Calculated properties

In experiments on unstrained As2Te3 (C2/m), the volume is 28.35 Å³/atom (300 K, diffraction). monoclinic arsenic telluride (under uniaxial strain of -4.5% in the [001] direction) was studied in r²SCAN+D3(BJ)+SOC, where its volume per atom equals 28.5 Å^3/atom. BaSeO3 [P21/m] was studied in HSE06, where its high-frequency dielectric constant equals 3.08, its refractive index equals 1.76, its refractive index anisotropy (Δn) equals 0.093, its electronic zero-frequency reflectivity R(0) equals 0.075 and its optical polarizability equals 8.55 Å³ per formula unit. Within r²SCAN+U, Fe(BF4)F [No. 15] is found to have a maximum sphere-projected spin moment of 3.38 μ_B, an average spin splitting in the highest 1 eV of occupied states of 0.024 eV, a mean spin splitting ⟨ΔEs⟩ of the empty bands (lowest 1 eV) of 0.021 eV and an energy change from the most favourable altermagnetic order to the most favourable competing order of -0.2 meV per magnetic atom. RbAgSeCl6 [No. 149] was studied in r²SCAN+rVV10, where its electron occupation of the 4p subshell per rubidium atom equals 6.0, its rubidium 4p band centre (filled states only, valence band top at zero) equals -9.58 eV, its electron occupation of the 4d subshell per silver atom equals 9.9, its silver 4d band centre (filled states only, valence band top at zero) equals -1.50 eV, its electron occupation of the 4p subshell per selenium atom equals 2.9 and its electron occupation of the 3p subshell per chlorine atom equals 5.4. Within PBEsol, Rb2MoCl4Br2 [No. 139] is found to have a density of states within about 0.2 eV of the Fermi energy of 0.611 states/eV per atom, a spin polarization near the Fermi level of 100 % and a largest local spin magnetic moment μ_spin of 1.427 μ_B. La2CuGe [No. 11] was studied in r2SCAN, where its volume dependence of the magnetic moment, ∂ln m/∂ln V equals 1.85 and its bulk modulus equals 53.5 GPa. Ag2BiO3 [No. 34] was studied in r2SCAN, where its electron effective mass along the b axis equals 1.7 m_0, its electron effective mass along a equals 4.4 m_0 and its effective electron mass in the c direction equals 5.0 m_0. La4GeSb2Te [No. 10] was studied in r²SCAN+rVV10, where its electron occupation of the 5d subshell per lanthanum atom equals 2.0, its electron occupation of the 4f subshell per lanthanum atom equals 0.1, its centre of gravity of the occupied La 4f states with respect to the Fermi energy equals -1.37 eV, its electron occupation of the 4s subshell per germanium atom equals 1.4, its centre of gravity of the occupied Ge 4s states with respect to the Fermi energy equals -7.17 eV and its electron occupation of the 4p subshell per germanium atom equals 3.1. Ba2Ca2Bi2Se [I4/mmm] was studied in HSE06 with spin–orbit coupling, where its undoped a-axis Seebeck coefficient at 300 K equals 16 μV K⁻¹, its intrinsic Scc(600 K) equals 301 μV K⁻¹ and its intrinsic Scc(900 K) equals 262 μV K⁻¹. Within r2SCAN, Y4NiGe8 [No. 25] is found to have an Y 4d partial density of states at the Fermi level per eV per Y atom of 0.36, a Ni 3d partial density of states at the Fermi level per eV per Ni atom of 0.35, a Ge 4s partial density of states at the Fermi level per eV per Ge atom of 0.024 and a Ge 4p partial density of states at the Fermi level per eV per Ge atom of 0.23. Within r2SCAN, Ti3Rh2Zn [No. 123] is found to have a real part ε1 of the complex permittivity for 633 nm light of -3.2 and an imaginary part of the dielectric constant at a wavelength of 633 nm of 17. Within r2SCAN, Sr2Ni3P3 [Immm] is found to have an electron occupation of the 3d subshell per nickel atom of 9.0, a centre of gravity of the occupied Ni 3d states with respect to the Fermi energy of -1.89 eV, an electron occupation of the 3p subshell per phosphorus atom of 4.1 and a centre of gravity of the occupied P 3p states with respect to the Fermi energy of -3.80 eV.